First-principles data

| Compound | Symmetry | System | Functional | Remark | Result | experimental value |
|---|---|---|---|---|---|---|
| RuAuZn | P4/nmm, No. 129 | - | r2SCAN meta-GGA | - | DOS at EF 0.44 per eV per atom | - |
| Ti6Sn2N | P-3m1, No. 164 | - | r2SCAN meta-GGA | - | magnetization M 0.00 μB/atom | - |
| Hf3N | R-3c, No. 167 | - | r2SCAN meta-GGA | - | ΔEf -1.03 eV atom⁻¹ | - |
| ScTi5Co6 | Immm, No. 71 | - | r2SCAN meta-GGA | - | nearest-neighbour Ti–Co distance 2.54 angstrom; nearest-neighbour Sc–Co distance 2.65 angstrom | - |
| ScPtGaSi | C2/m, No. 12 | - | r2SCAN meta-GGA | - | DOS at EF 0.29 per eV per atom | - |
| Sr2Mg(BO3)2 | R-3m, No. 166 | - | HSE06 hybrid DFT | - | high-frequency dielectric constant 2.97; refractive index n 1.72; double refraction 0.094; sub-bandgap reflectance 0.071; electronic polarizability 11.7 Å³ per formula unit | - |
| CsLaSiO4 | P21/m | - | r2SCAN meta-GGA | - | Bader volume averaged over Cs sites 36.7 Å^3; Bader volume averaged over La sites 19.1 Å^3; Bader volume averaged over Si sites 2.8 Å^3; Bader volume averaged over O sites 17.4 Å^3 | - |
| Cs2UO2(NO3)4 | P21/c | - | HSE06 hybrid DFT | - | calculated minimum direct band gap 4.04 eV; calculated Eg (with SOC) 3.84 eV | - |
| Zn2Al2SbAsTe2 | P21 | - | r2SCAN meta-GGA | - | ρ_calc 4.85 g cm⁻³; energy above the lowest-energy combination of other phases 29 meV per atom; cohesive energy 2.99 eV atom⁻¹ | - |
| Hf5Mn4Fe | P4/mmm, No. 123 | - | GGA-PBEsol | - | elastic stiffness coefficient c11 307.2 GPa; elastic stiffness coefficient c12 104.5 GPa; elastic stiffness coefficient c13 103.4 GPa; elastic stiffness coefficient c33 305.6 GPa; elastic stiffness coefficient c44 57.78 GPa; Hill-averaged Poisson ratio 0.314 | - |
| RbKRhF6 | P3m1, No. 156 | - | r2SCAN meta-GGA | - | nearest-neighbour Rh–F distance 1.92 angstrom; nearest-neighbour Rb–F distance 2.88 angstrom; nearest-neighbour K–F distance 2.89 angstrom | - |
| Ru2TaGe | I4/mmm | - | r2SCAN meta-GGA | - | ε2^inter(0.5 eV) 17; ε2^inter(0.75 eV) 14; ε2^inter(1 eV) 13; ε2^inter(1.25 eV) 8.9; ε2^inter(1.5 eV) 6.6; ε2^inter(2 eV) 12 | - |
| LaAuO3 | Pbcm, No. 57 | for T = 300 K | r2SCAN meta-GGA | - | frequency at 50% cumulative lattice thermal conductivity for 100 nm grains 68 cm⁻¹; frequency at 90% cumulative lattice thermal conductivity for 100 nm grains 152 cm⁻¹ | - |
| BaLaCuS3 | Pnma | at 300 K | r2SCAN meta-GGA | - | frequency at 50% cumulative lattice thermal conductivity for 100 nm grains 49 cm⁻¹; frequency at 90% cumulative lattice thermal conductivity for 100 nm grains 110 cm⁻¹ | - |
| ScHfW4 | F-43m, No. 216 | - | r2SCAN meta-GGA | - | DOS at EF 0.62 per eV per atom | - |
| InAlO3 | R3c, No. 161 | - | GGA-PBEsol | - | elastic stiffness coefficient c33 250.6 GPa; elastic stiffness coefficient c44 93.67 GPa; Γ-point frequency of the computational cell's topmost phonon branch 676.3 cm⁻¹; Hill-averaged Poisson ratio 0.263; longitudinal wave velocity of the polycrystalline aggregate 7.166 km s⁻¹; transverse sound velocity vt of the polycrystalline aggregate 4.062 km s⁻¹ | - |
| Cs2SrHgF6 | Fm-3m, No. 225 | - | r2SCAN meta-GGA | - | principal EFG component Vzz at the Cs site 0.00 ×10²¹ V/m²; principal EFG component Vzz at the Sr site 0.00 ×10²¹ V/m²; principal EFG component Vzz at the Hg site 0.00 ×10²¹ V/m²; principal EFG component Vzz at the F site 5.48 ×10²¹ V/m²; EFG asymmetry (F) 0.00 | - |
| brushite (CaHPO4·2H2O) | - | electron transport | HSE06 with spin–orbit coupling | - | Seebeck coefficient S at T = 900 K and doping concentration 1e+18 cm⁻³ -548 μV/K; Seebeck coefficient S at T = 900 K and doping concentration 1e+19 cm⁻³ -351 μV/K; Seebeck coefficient S at T = 900 K and doping concentration 1e+20 cm⁻³ -167 μV/K | - |
| petedunnite (CaZnSi2O6) | C2/c, No. 15 | - | r2SCAN meta-GGA | - | G-modulus 61.9 GPa; Young's modulus E 158 GPa; Poisson's ratio ν 0.28; ρ_calc 3.85 g cm⁻³; bulk modulus −V(∂P/∂V) 112 GPa; universal anisotropy index A^U 0.45 | bulk modulus = 109.6 GPa (single crystal, high-pressure single-crystal X-ray diffraction) |
| KSnAsS5 | Pbam, No. 55 | - | r2SCAN+rVV10 | - | first moment of the normalized potassium partial phonon density of states 95 cm⁻¹; first moment of the normalized tin partial phonon density of states 133 cm⁻¹; first moment of the normalized arsenic partial phonon density of states 175 cm⁻¹; first moment of the normalized sulfur partial phonon density of states 236 cm⁻¹ | - |
| BaPd5 | P6/mmm, No. 191 | - | r2SCAN, with independent particles | - | film extinction coefficient at 365 nm 2.48; index of refraction of the film at 365 nm 1.73 | - |
| RuOF2 | Immm | - | r2SCAN+rVV10 shifted to the HSE06 gap | - | high-frequency dielectric constant 12.6; direct absorption edge (α = 1 μm⁻¹) 2.32 eV; calculated offset of the absorption onset above the band gap 0.10 eV; direct absorption edge (α = 10 μm⁻¹) 2.37 eV; direct contribution to the absorption coefficient at 589 nm 0.00 per μm; maximum theoretical PV efficiency for a 0.5-micrometer-thick absorber (direct absorption only) 15.7 % | - |
| CsCdScO3 | Cmcm | - | HSE06 hybrid DFT | - | calculated minimum direct band gap 4.11 eV; calculated Eg (with SOC) 3.99 eV | - |
| Sr2As6O11 | P1 | holes | r2SCAN with spin–orbit coupling | - | Seebeck coefficient S at T = 900 K and doping concentration 1e+18 cm⁻³ 740 μV/K; Seebeck coefficient S at T = 900 K and doping concentration 1e+19 cm⁻³ 541 μV/K; Seebeck coefficient S at T = 900 K and doping concentration 1e+20 cm⁻³ 343 μV/K; Seebeck coefficient S at T = 900 K and doping concentration 1e+21 cm⁻³ 148 μV/K | - |
| Sr2La4Bi3O2 | I4/mmm, No. 139 | - | r2SCAN+rVV10 | - | 5d orbital population per La atom (occupied states) 1.9; La 5d-band center vs. EF (occupied states) -2.62 eV; 4f orbital population per La atom (occupied states) 0.2; La 4f-band center vs. EF (occupied states) -2.68 eV; 6s orbital population per Bi atom (occupied states) 1.6; Bi 6s-band center vs. EF (occupied states) -10.97 eV | - |
| Pb3In2Br8 | C2/m | - | HSE06 hybrid DFT | - | calculated band-gap energy 2.84 eV | - |
| TiSnO4 | I41md | Sn vacancy, in the growth that favours it most | r2SCAN with HSE06 band edges | further charges may be stable | midgap formation energy 4.52 eV | - |
| BiTaF8 | P2_1/m, No. 11 | electron transport | r2SCAN with spin–orbit coupling | - | Seebeck coefficient S at T = 900 K and doping concentration 1e+18 cm⁻³ -768 μV/K; Seebeck coefficient S at T = 900 K and doping concentration 1e+19 cm⁻³ -570 μV/K; Seebeck coefficient S at T = 900 K and doping concentration 1e+20 cm⁻³ -372 μV/K; Seebeck coefficient S at T = 900 K and doping concentration 1e+21 cm⁻³ -174 μV/K | - |
| ordered ZnSiSb0.5As1.5 | C2, No. 5 | Ag_{Zn} | r2SCAN, against HSE06's band edges | - | defect acceptor level above the valence band edge 0.09 eV; ionisation energy of the defect's deepest level with respect to the closer band edge 0.09 eV | - |
| NbW2 | I4/mmm, No. 139 | - | r2SCAN meta-GGA | - | DOS at EF 0.36 per eV per atom | - |
| BaP4Te2(101) | Pnma, No. 62 | - | r2SCAN+rVV10 | - | surface energy per unit area 0.40 J/m² | - |
| Sr2SnSe3 | C2/c | - | HSE06 hybrid DFT | - | calculated minimum direct band gap 2.17 eV; calculated Eg (with SOC) 2.12 eV; calculated smallest direct gap including spin–orbit coupling (SOC) 2.14 eV | - |